r2SCAN+U+rVV10 predicts that Rb2MnCl5 in I4mm has a net magnetic moment μ of 0.50 μB/atom.
DFT-r2SCAN predicts that Ti3Ta2Nb7 in Immm has a free-carrier plasma energy without interband screening of 5.76 eV, a minimum unscreened plasma energy over polarizations of 4.76 eV, an energy of the lowest-lying plasmon of 10.53 eV, a plasmonic quality factor −ε1/ε2 at 633 nm of 0.45, a solar absorptance of an opaque sample of 31 % and a fraction of daylight transmitted by a 10-nm-thick film of 30 %.
r2SCAN with HSE06 band edges predicts that a vacant aluminum site (VAl) in Al2O3 in Pbcn has a (-3/-2) CTL above the VBM of 3.29 eV and a (-3/-2) CTL below the CBM of 4.20 eV.
r2SCAN+rVV10 predicts that C5H5ClN2 in P21/c has an E_above_hull of 277 meV per atom, a cohesive energy of the solid of 4.80 eV atom⁻¹ and a density of 1.56 g/cc.
r2SCAN+rVV10 gives monolayer InSe on Nb2CS2 an unrelaxed work of adhesion of 0.257 J/m², an interfacial separation d_int of 3.31 angstrom, a contact work function of 5.88 eV and a vacuum level shift on adding the 2D layer of -0.243 eV.
DFT-r2SCAN gives Fe3Al in P4/mmm a ΔEf of -0.14 eV atom⁻¹. As measured, Fe3Al (Fm-3m) has a formation enthalpy of -78 kJ/mol (assessed experimental data).
DFT-r2SCAN predicts that Ag5Hg4P8Cl5 in C2/m has a bulk modulus B of 59 GPa.
WC gives tetragonal AgGaS2 (ε = +1.5% along [001], all other strain components zero) (remark: without LO-TO splitting) an ω_max(Γ) of 345 cm-1. Measurements on unstrained AgGaS2 (I-42d) find a highest zone-centre phonon of 368 cm⁻¹ (a transverse E mode).